Calculations on I4/mmm Ca4As2O(001) on Fm-3m NaCl(100) with r2SCAN+rVV10 yield a work of separation of 0.33 J/m², a shortest distance across of 2.97 Å and an interface dipole of 0.27 eV. Calculations on Al at the Zn position (Al_{Zn}) in orthorhombic zinc selenite (Pnma, #62) (optimal growth conditions for forming the defect) with r2SCAN with HSE06 band edges (remark: further charges may be stable) yield a formation energy with Fermi level in mid gap of 1.66 eV. With optB88-vdW, we obtain for C15 ZrMo2 a formation energy of -0.1 eV/atom. As measured, it has a formation enthalpy of -17.4 kJ/mol (powder, high-temperature direct synthesis calorimetry). With r2SCAN+DMFT at 600 K with a fixed double counting, paramagnetic, we obtain for monoclinic FePdSb4 (P21/c, #14) (double counting: fixed, bands: r2scan, kelvin: 600) a paramagnet's gap by DMFT of 0.0 eV, a paramagnet's largest lasting local moment along one axis by DMFT of 1.39 μB and a largest instantaneous local moment along one axis by DMFT of 2.03 μB. Calculations on ScPt2Ga (P63/mmc) with DFT (r2SCAN) yield a mean Bader charge (Sc) of 1.73 e, a mean Bader charge (Pt) of -1.18 e and a mean Bader charge (Ga) of 0.64 e. With r2SCAN+U, we obtain for orthorhombic SrFe3(PO4)3 (Imma, #74) an electrons per atom (filled shells, Fe 3d) of 6.0, a band centre from the valence band top (filled shells, Fe 3d) of -4.49 eV, an electrons per atom (filled shells, P 3p) of 1.0, a band centre from the valence band top (filled shells, P 3p) of -6.84 eV, an electrons per atom (filled shells, O 2p) of 5.1 and a band centre from the valence band top (filled shells, O 2p) of -4.67 eV. Calculations on YIr3P2 (C2/m) with DFT (r2SCAN) yield a reflectance (450 nm) of 47 %, a reflectance (550 nm) of 48 %, a reflectance (633 nm) of 46 % and a reflectance (650 nm) of 47 %. With r2SCAN+rVV10 with HSE06 band edges, we obtain for interstitial Se (Se_{i}) in monoclinic HgCd2Se3 (Cc, #9) (optimal growth conditions for forming the defect) a formation energy with Fermi level at valence band top (charge +2) of 0.93 eV, a formation energy with Fermi level at valence band top (charge +1) of 1.14 eV and a formation energy with Fermi level at valence band top (charge 0) of 1.54 eV. Calculations on n-type conduction in trigonal Cs3As2Cl9 (P-3m1, #164) with r2SCAN+SOC yield a highest power factor over relaxation time (300 K) of 15 ×10¹⁰ W/(m K² s), a highest power factor over relaxation time (600 K) of 26 ×10¹⁰ W/(m K² s) and a highest power factor over relaxation time (900 K) of 31 ×10¹⁰ W/(m K² s). With r2SCAN shifted to the HSE06 gap, we obtain for triclinic Cs6Bi4O9 (P-1, #2) a refractive index at long wavelengths of 1.93, an electronic permittivity of 3.71, a refractive index at 589 nm of 1.99, a birefringence at long wavelengths of 0.056, a birefringence at 589 nm of 0.067 and a Abbe number of 18. With HISS, we obtain for monoclinic GaAl3P3Sb (Cm, #8) (uniaxially strained by -1% along [010]) a lowest optical phonon at the zone centre (negative if imaginary) of 71.16 cm⁻¹. Calculations on tetragonal Y2Pt3AuSi4 (P-4m2, #115) with DFT (r2SCAN) yield a reflectance (450 nm) of 39 %, a reflectance (550 nm) of 39 %, a reflectance (633 nm) of 47 % and a reflectance (650 nm) of 49 %.